Computed values

Q: What does GW (G0W0 from HSE06) give for C₂₀H₂₀S₂ in P1̄, no. 2?
A: The theoretical min. direct gap is 4.842 eV.

Q: What does r²SCAN+rVV10 give for ZrSc₂Tl₂Se₆ in C2/m, no. 12?
A: The electron mass parallel to the b-axis is 0.54 m₀, the electron effective mass along [100] is 0.75 m₀ and the me* (⊥ ab) is 4.3 m₀.

Task: estimate the r2SCAN result for CuBaH₃ in Cmc2₁, no. 36.
Answer: energy above the ground-state hull 0.0 meV per atom, cohesive energy 3.02 eV/atom and volumetric mass density 4.77 g/cm³

Q: What does r²SCAN shifted to the HSE06 gap give for AcCrO4Cl in C2/m?
A: The long-wavelength limit of the optical refractive index n∞ is 1.97, the ε∞ is 3.87, the index of refraction at 589 nm is 2.05, the long-wavelength birefringence is 0.133, the 589 nm birefringence is 0.153 and the Abbe no. is 16.

Task: estimate the HSE06+D3 result for PtSnHfSe₆ in R3, no. 146.
Answer: theoretical band gap 1.54 eV

Task: estimate the r2SCAN result for HfMg₂Sc₂ in I4/mmm, no. 139.
Answer: electric field gradient Vzz at Sc -0.13 ×10²¹ V/m², EFG asymmetry (Sc) 0.00, Sc quadrupolar coupling constant CQ (absolute value) 0.690 MHz, highest NQR transition frequency for Sc 0.148 MHz, electric field gradient Vzz at Mg 0.03 ×10²¹ V/m² and electric field gradient Vzz at Hf 9.11 ×10²¹ V/m²

Task: estimate the r2SCAN result for the 189Os Mössbauer spectrum of OsZrAs in P6̄2m, no. 189.
Answer: Os isomer shift relative to a ¹⁸⁹Ir source 0.75 mm/s

Task: estimate the r²SCAN with HSE06 band edges result for a Ni interstitial (Niᵢ) in β-SiC (remark: further charges may be stable).
Answer: E(2+/1+) - E_VBM 0.18 eV, E_CBM - E(2+/1+) 2.05 eV, E(1+/0) - E_VBM 0.69 eV and E_CBM - E(1+/0) 1.54 eV

Q: What does r2SCAN give for Zr₂CrLaN₄ in Cmcm, no. 63?
A: The modulus of elasticity in shear is 111 GPa, the Young modulus is 280 GPa, the Poisson ratio is 0.26, the volumetric mass density is 6.82 g/cm³, the bulk modulus is 196 GPa and the universal anisotropy index A^U is 0.08.

As measured, Zr2Ba3S7 (P42/mnm) has a band gap of 1.28 eV (single crystal, 295 K, photoluminescence peak).
Q: What does HSE06 give for Ruddlesden-Popper Zr₂Ba₃S₇ in P4₂/mnm, no. 136?
A: The theoretical minimum vertical gap between the valence and conduction bands is 1.65 eV and the theoretical SOC-corrected band gap is 1.58 eV.

Task: estimate the r²SCAN + spin-orbit coupling result for Rh₆NiCr₂ in Fmmm, no. 69.
Answer: Ni orbital magnetic moment (spin quantization axis along b) 0.048 Bohr magnetons

Q: What does r2SCAN give for SnAgLu in P6̄2m, no. 189?
A: The modulus of elasticity in shear is 43.9 GPa, the Young modulus is 112 GPa, the Poisson ratio is 0.28, the volumetric mass density is 9.87 g/cm³, the bulk modulus is 83.5 GPa and the universal anisotropy index A^U is 0.19.